At the r2SCAN level, Mn3PdAl4 [Pmmm, orthorhombic] (remark: metallic, and in good metals electrons carry most of the heat) shows a Pugh's ratio B/G of 1.56, a P-wave velocity V_P of 5.96 km/s, a transverse sound velocity of 3.51 km/s, an average sound velocity of 3.88 km/s, a Θ_D of 480 K and a glass limit of κ_lat of 1.2 W m-1 K-1.

At the r2SCAN0 level, spinel CdCr2Se4 [Fd-3m, cubic] shows an average volume per atom of 22.4 Å3/atom. As measured, it has a volume of 22.12 Å³/atom (diffraction).

According to r2SCAN+U+rVV10 shifted to the HSE06 gap, KHgMnBr5 [C2/c] has a calculated absorption onset relative to the band gap of 0.24 eV, a photon energy hν at the 10 per micron onset of direct absorption of 3.20 eV, a direct contribution to the absorption coefficient at 589 nm of 0.00 per μm and an ideal PCE at 0.5 μm absorber thickness (direct transitions only) of 7.1 %.

According to r2SCAN+rVV10, CaMg2Bi2 [P-3m1, trigonal] has a formation energy per atom of -0.70 eV/atom.

According to r2SCAN, AlGa3N3As [Cm, monoclinic] has an average volume per atom of 13.7 Å3/atom.

At the r2SCAN+rVV10 level, tetragonal FeS (absolute temperature 300 K) shows a median velocity of phonons carrying heat along the best-conducting direction of 2.3 km/s and a median relaxation time of heat-carrying phonons along the highest-κ direction of 14 ps.

According to r2SCAN+rVV10, Tl3Bi2ScSe6 [C2/m] has an average volume per atom of 28.3 Å3/atom.

At the r2SCAN level, TiCoCu [I4mm, tetragonal] shows a N(E) within ~0.2 eV of E_F of 0.601 states/eV per atom, an average Fermi velocity of 2.770 10⁵ m/s, a spin polarization near the Fermi level of -47.02 % and a maximum local spin moment of 1.286 μ_B.

According to PBEsol, Zn4InGaO7 [P63/mmc, hexagonal] (-2.4% (11-20) biaxial strain) has an energy relative to the unstrained structure of 9.039 meV/atom and a direction-averaged in-plane stress σ_ip (positive for tension) of -4.980 GPa.

At the AM05 level, Cd3Hg2S4Te [R3m, rhombohedral] shows a wavenumber of the lowest-lying optical phonon at the Brillouin zone centre (negative if imaginary) of 11.54 cm^-1.

At the r2SCAN level, Ta3W [R-3m, rhombohedral] shows a L* (CIELAB colour) of 75, a colour parameter a* of 0.00, a b* of 0.00 and a chroma C* of 0.00.

At the r2SCAN+D3(BJ) level, Bi4Sb2S9 [Cm] shows an average first-shell bond length around the S site of 2.823 Å.

At the MS1 level, GaAl3As2Sb2 [P3m1, trigonal] (+1.12% [0001]/[11-20] shear strain) (remark: doubtful: the gap is so narrow that the bands may be crossed or inverted) shows a calculated E_g^dir of 0.071 eV.

According to MS-PBEl, C5FeSe5 [C2/c, monoclinic] has an effective mass of electrons of 2.83 mₑ.

At the PBEsol+DMFT level, VPd2 [Cmcm, orthorhombic] shows a calculated electronic band gap of 0.00 eV.

According to HSE03, Mn5Pb2Al [I4/mmm, tetragonal] (remark: doubtful: it relaxed to a cell whose proportions differ from the given one's by over 8%) has a bulk modulus B of 42 GPa.

At the r2SCAN+U level, LuWO4 [P2/c] shows a minimum W–O interatomic distance of 1.86 Å and a minimum Lu–O interatomic distance of 2.24 Å.

At the r2SCAN+rVV10 with HSE06 band edges level, interstitial Li in Sn(IO3)4 [P-1] (remark: further charges may be stable) shows a zero-phonon energy for hole capture at a centre of charge 0 of 3.04 eV, an E_rel (h⁺ capture at q = 0) of 1.44 eV, an average phonon energy ⟨ħω⟩ for hole trapping at a defect of charge 0 of 52 meV, a lower-bound estimate of the Huang–Rhys parameter S for hole trapping in charge state 0 of 27.6, a classical hole capture barrier from the configuration coordinate diagram (initial charge 0) of 0.44 eV and a photoluminescence peak energy for radiative recombination of a valence-band hole with the defect in charge state 0 of 1.60 eV.

According to r2SCAN+rVV10, PaZrBr5 [P21/m, monoclinic] has a main component V_zz of the EFG tensor at Zr of 8.69 ×10²¹ V/m², a η of the EFG at Zr of 0.57, an absolute value of the nuclear quadrupole coupling constant of zirconium of 37.0 MHz and a highest Zr NQR frequency of 10.5 MHz.

According to r2SCAN+U, CoTa2O6 [P42/mnm] has a Co-projected spin moment magnitude from a calculation with spin-orbit coupling of 2.62 μ_B.

According to r2SCAN, a neutral Te vacancy in Hg4SSeTe2 [I-42m] (32-atom cell, from the pure elements) has an E_f of 2.47 eV.

At the r2SCAN level, LaMn2Si [R3m, rhombohedral] shows a net spin moment of 0.00 Bohr magnetons per atom.

At the r2SCAN+rVV10 level, Rb2GdErS4 [P-3m1, trigonal] shows an average volume per atom of 26.9 Å3/atom.

According to r2SCAN+rVV10, a (10-11)-oriented surface of Zn2GaCr3Te8 [R-3m, rhombohedral] (outermost layer half a plane of Cr, subsurface Zn) has a local magnetic moment of the topmost Cr atoms of 3.80 μ_B.

According to r2SCAN, In2CuGa3O6 [C2/m, monoclinic] (-3% (001) biaxial strain) has a lattice parameter a of 4.996 Å, a cell length b of 8.628 Å, a unit-cell edge length c of 6.634 Å, a calculated density of 7.176 g cm⁻³, an average nearest-neighbor distance of 1.999 Å and a minimum first-shell distance around O of 1.925 Å.

At the HSE06 + SOC level, p-type conduction in full-Heusler YPd2Sb shows a 600 K Seebeck coefficient when doped to 1e+18 carriers per cubic centimeter of -13 uV/K, a 600 K Seebeck coefficient when doped to 1e+19 carriers per cubic centimeter of -13 uV/K, a 600 K Seebeck coefficient when doped to 1e+20 carriers per cubic centimeter of -13 uV/K and a 600 K Seebeck coefficient when doped to 1e+21 carriers per cubic centimeter of -5 uV/K.

According to PBEsol, AlB7N8 [P3m1, trigonal] (-0.5% (0001) biaxial strain) has a wavenumber of the lowest-lying optical phonon at the Brillouin zone centre (negative if imaginary) of 126.7 cm^-1, a lattice thermal conductivity (κ_xx + κ_yy + κ_zz)/3 at 300 K of 282.3 W m-1 K-1, a lattice thermal conductivity κ_⊥ (normal to c) at 300 K of 365.4 W m-1 K-1, a phonon thermal conductivity along the c-axis at 300 K of 115.9 W m-1 K-1 and an isotropic average of the lattice thermal conductivity tensor at 300 K in the absence of isotopic disorder of 377.5 W m-1 K-1.

According to r2SCAN, HfTi2AuN [P4/mmm] has a logarithmic volume derivative of the magnetic moment of 1.38 and a bulk modulus of 189 GPa.

According to r2SCAN, Nb12PtAl3 [Pmmm] has an unscreened Drude plasma energy of 2.91 eV, a smallest principal Drude plasma energy ħω_p of 2.54 eV, an energy of the lowest plasmon mode of 19.59 eV, a −ε_1/ε_2 at 633 nm of 0.22, a solar absorptance α_s (opaque) of 34 % and a T_lum (film thickness 10 nm) of 16 %.

At the rVV10 level, Ni7LiCu4 [Pmm2] shows a net spin moment of 0.20 Bohr magnetons per atom.

At the PBEsol level, La2Ni2GaAs [P-6m2, hexagonal] shows a wavenumber of the lowest-lying optical phonon at the Brillouin zone centre (negative if imaginary) of 49.35 cm^-1, a ρ_ph(300 K) in the ab plane of 64.14 micro-ohm cm, a c-axis electron-phonon resistivity at 300 K of 181.7 micro-ohm cm, an electron-phonon coupling strength λ of 0.725 and an electronic mean free path ℓ at 300 K of 2.508 nm.

According to r2SCAN, Sr3Pd4Ge4 [Immm, orthorhombic] has a bulk modulus B of 77 GPa.